| Crystal | Symmetry | System | Method | Atomic volume [Å^3/atom] | observed |
|---|---|---|---|---|---|
| PbSO | P2₁2₁2 | - | LDA | 20 | - |
| KAl₃(SO₄)₂(OH)₆ | R3̄m | - | r2SCAN, at 300 K with vibrations | 10 | volume = 9.42 Å³/atom (diffraction) |
| chalcopyrite ZnSiP2 | I-42d | - | MS2 | 19 | - |
| CaZr₂TeO₈ | Cmmm | biaxial ε_∥ = +3%, (001) plane | r2SCAN+rVV10 | 13 | - |
| Na₂SrMnCl₆ | R3 | - | r2SCAN+U+rVV10 | 25 | - |
| Ag₂ZnNiF₆ | P1̄ | - | r2SCAN+U | 12 | - |
| GdAuO₃ | Pnma | - | r2SCAN | 14 | - |
| Na₂CdSnS₄ | I4̄ | - | HSE06 | 27 | - |